First-principles data

According to r2SCAN, the (101) surface of In2 N1 Sr4 (I4₁/amd) (Sr-terminated, with SrN, Sr and In beneath) has an outer atoms move out from slab middle (Sr) of -0.04 Å.
At the r2SCAN level, Al1 Mn2 Sc1 (P4mm) shows a unscreened plasma energy of free electrons of 3.05 eV, a least unscreened plasma energy over polarisations of 0.62 eV, a lowest plasmon of 14.74 eV, a plasmonic quality −ε1/ε2 at 633 nm of 0.08, a sunlight absorbed by an opaque piece of 42 % and a daylight through a 10 nm film of 22 %.
In the lab, unstrained B (beta-rhombohedral, R-3m) shows an electronic permittivity of 8.4 (polycrystal, short-wavelength side of the 21 um absorption band). In the lab, unstrained B (phase not stated) shows a refractive index of 3.4. At the r2SCAN level, α-B (R-3m) (+2.25% uniaxial strain along [11-20], other dimensions held) shows a lowest optical phonon at the zone centre (negative if imaginary) of 483.1 cm⁻¹, a mean electronic relative permittivity of 9.004 and a long-wavelength refractive index (mean over directions) of 3.001.
Measurements on unstrained O3 Pb1 Si1 (P2/c) find a volume of 14.79 Å³/atom (diffraction). According to r2SCAN, O3 Pb1 Si1 (Pm3̄m) (under biaxial strain of -4.5% in the (001) plane) has a volume of 9.9 Å³/atom.
At the r2SCAN level, Ge1 Pd4 Sc2 Si1 (Amm2) shows an absorption of a small sphere in water (400 to 700 nm) of 16 μm²/μm³ and an absorption of a small sphere in water (700 to 1350 nm) of 5.7 μm²/μm³.
At the a learned potential level, amorphous Ge31Si8Se61 shows a density of 4.115 g/cm³, a number density of 33.976 atoms/nm³ and a mean coordination of 2.768.
At the r²SCAN and r²SCAN+rVV10 level, As2 Ca1 S4 (P1) (remark: signs depend on the cell's orientation) shows a Pockels coefficient (r52) of 1.09 pm/V, a Pockels coefficient (r62) of 0.75 pm/V, a Pockels coefficient (r43) of -0.74 pm/V, a Pockels coefficient (r61) of 0.68 pm/V, a Pockels coefficient (r63) of 0.61 pm/V and a Pockels coefficient (r41) of 0.15 pm/V.
At the r2SCAN level, the (401̄) surface of Co4 Fe7 Ga1 (C2/m) shows a surface energy of 2.48 J/m2.